Simulation summary

DFT (r2SCAN) run on orthorhombic beryllium cadmium oxide (BeCd2O3) [No. 44] finished: effective mass of electrons = 0.21 m_0
DFT (r2SCAN) run on orthorhombic NiPd14Ga intermetallic [No. 38] finished: bulk resistivity times mean free path along the axis where the product is largest = 17.4 ×10⁻¹⁶ Ω m², transport spin polarization = 15 %
DFT (r2SCAN) run on orthorhombic BaSrNiCu2 intermetallic [No. 63] finished: E_f = 0.04 eV atom⁻¹
DFT (r2SCAN) run on orthorhombic cesium silver selenide (CsAgSe4) [No. 19] finished: bandgap (r2SCAN, SOC not included) = 1.48 eV [expt.: band gap = 1.63 eV (optical diffuse reflectance)]
DFT (r2SCAN) run on orthorhombic ScRhPtCu intermetallic [No. 47] finished: unscreened plasma frequency = 4.61 eV, rms electron group velocity at EF = 4.97 ×10⁵ m/s, interconnect figure of merit ρλ = 12.1 ×10⁻¹⁶ Ω m², plasma frequency along the direction where it is lowest = 3.82 eV, ωp,max = 5.04 eV, ρ × λ (best axis) = 10.5 ×10⁻¹⁶ Ω m²
HSE06 with r2SCAN's spin-orbit shift run on HfNBr/CdPSe3 bilayer finished: theoretical energy gap of CdPSe3 = 2.37 eV, theoretical energy gap of HfNBr = 2.97 eV
DFT (r2SCAN) run on hexagonal lanthanum copper tin sulfide (La3CuSnS7) [No. 173] finished: largest linear electro-optic coefficient = 1.24 pm/V, maximum electro-optic figure of merit n³r = 21.0 pm/V, maximum electro-optic figure of merit n³r/ε (ε along the field) = 1.09 pm/V
r2SCAN+U run on triclinic iron aluminum tungsten oxide (FeAlW2O8) [No. 2] finished: average QTAIM atomic volume of Fe = 7.7 Å3, average QTAIM atomic volume of Al = 3.3 Å3, average QTAIM atomic volume of W = 9.6 Å3, average QTAIM atomic volume of O = 11.8 Å3